Computed values

Hf4 Mg1 Zn5 (space group P4/mmm, no. 123) by r²SCAN => energy above the ground-state hull 48 meV per atom, cohesive energy 3.64 eV atom⁻¹, density of states at the Fermi level 0.35 per eV per atom, Sommerfeld parameter γ from the bare DOS at EF 8.2 mJ/(mol K²), D_calc 10.06 g/cc, heat of formation with spin-orbit effects included -0.187 eV atom⁻¹
Mo1 N2 W1 Zr1 (space group Cc, no. 9) by PBEsol+DMFT => Sommerfeld parameter γ 4.630 mJ/(mol K²)
cubic SrVO₃ (space group Pm3̄m, no. 221), strained +2.25% in shear between [110] and [001] by PBEsol+DMFT => Sommerfeld parameter γ 7.850 mJ/(mol K²) [experiment: SrVO3 (Pm-3m): Sommerfeld coefficient 8.2 mJ/(mol K²) (from about 0.5 to 20 K, by heat-pulse calorimetry, on a polycrystal)]
Nb8 Re1 (space group I4/mmm, no. 139) by PBEsol+DMFT => Sommerfeld parameter γ 27.900 mJ/(mol K²)